Compound  Symmetry  Method  Result  experiment
α-PdCl2  -  r²SCAN+rVV10  volume 22.4 Å³ per atom  volume 23.33 Å³/atom (diffraction)
Sr2NH  R-3m  PBEsol on HSE06 bands+SOC  electron mobility at 300 K (mean over directions) 64.07 cm²/(V s); electron mobility at 300 K (in the basal plane) 66.41 cm²/(V s); electron mobility at 300 K (along c) 59.38 cm²/(V s)  -
cubic NiP2  Pa-3  DFT-HSE06  band gap by HSE06 0.00 eV  NiP2 (C2/c): optical gap 0.73 eV (298 K)
AgPN2  I-42d, tetragonal  r²SCAN+rVV10  shear modulus 88 GPa; Young's modulus 231 GPa  -
HfMo3N4  P-6m2  DFT-PBEsol  calculated band gap 0.00 eV  -
LaMgAl2  Cmcm, orthorhombic  DFT-r2SCAN  volume 23.6 Å³ per atom  -
IrHg4  Im-3m, cubic  linear response in PBEsol  electron-phonon coupling λ 0.57  -
zinc-blende Si0.5Ge0.5  -  DFT-PBE  hole mass (harmonic mean over directions) 0.131 m_e  -